When MgSiAs2 (Pna21) is calculated with DD-r2SCANH, the calculated energy band gap is 2.34 eV. In the lab, MgSiAs2 (I-42d) shows a band gap of 1.83 eV.
When ordered Cs0.4Rb0.6H (#12) is calculated with HSE06, the calculated energy band gap is 3.65 eV.
We ran sX-LDA on RbLaSnBr6 (#149) (biaxial ε∥ = +1%, (11-20) plane) and found that its calculated energy band gap is 3.96 eV.
When RuNiCu (#44) (2.5 GPa) is calculated with SCAN, the calculated energy band gap is 0.00 eV.
When SrHgO2 (#194) is calculated with HSE06, the calculated energy band gap is 4.02 eV.
We ran HSE06 on a random alloy of Sc0.35In0.65NbO4 (P2/c) and found that its calculated energy band gap is 4.90 eV.
We ran r2SCAN on dysprosium oxide telluride (#139) (remark: 4f levels left out) and found that its calculated energy band gap is 1.46 eV.
We ran LDA on Cd2BeS2Se (Imm2) and found that its calculated energy band gap is 1.32 eV.
We ran HSE06 on a (101) film of YAuBi2 (~8 Å thick ({112} of the parent tetragonal lattice), outermost Bi replaced by Sb) and found that its calculated energy band gap is 0.00 eV.
When a random alloy of (LaxGd1−x)2O3 (x = 0.375) (#164) is calculated with HSE06, the calculated energy band gap is 5.42 eV.
We ran r2SCAN+rVV10 on ordered In0.25Ga0.5Al0.25Sb (#82) and found that its calculated energy band gap is 0.66 eV.
We ran r2SCANh on alpha-SnSe (Pnma) and found that its calculated energy band gap is 1.45 eV. Experiment gives SnSe (Pnma) a band gap of 0.9 eV (orthorhombic).
We ran optB86b-vdW on TiV2SnS8 (P2/m) and found that its calculated energy band gap is 0.00 eV.
We ran HSE06 on LiPuSn2Se4 (P2/m) and found that its calculated energy band gap is 1.16 eV.
We ran TASK on RbPtO6I (#149) and found that its calculated energy band gap is 2.76 eV.
When In3AsS3 (#160) is calculated with r2SCAN, the calculated energy band gap is 1.31 eV.
We ran r2SCAN+rVV10 on C10H18N2O3 (P21) and found that its calculated energy band gap is 5.22 eV.
We ran HISS on Fe3Al2B2 (#65) and found that its calculated energy band gap is 0.00 eV.
We ran HSE06 on ZrFe2Pd8 (#12) and found that its calculated energy band gap is 0.00 eV.
When RbAu3Si (#160) is calculated with optB88-vdW (remark: doubtful: the gap is so narrow that the bands may be crossed or inverted), the calculated energy band gap is 0.09 eV.
We ran PBEsol on dihafnium silicide (#140) (biaxial ε∥ = -1.2%, (001) plane) and found that its calculated energy band gap is 0.00 eV.
We ran HSE06 on Ba6SrCa2Zn3 (#35) (biaxial ε∥ = +3%, (001) plane) and found that its calculated energy band gap is 0.00 eV.
We ran LDA on Cs2NaZnF6 (#225) (biaxial ε∥ = -0.5%, (111) plane) and found that its calculated energy band gap is 0.00 eV.
When Na2ZnSnS4 (I-42m) is calculated with vdW-DF-cx, the calculated energy band gap is 1.34 eV. In experiments on Na2ZnSnS4 (tetragonal, I-4), the band gap is 3.1 eV.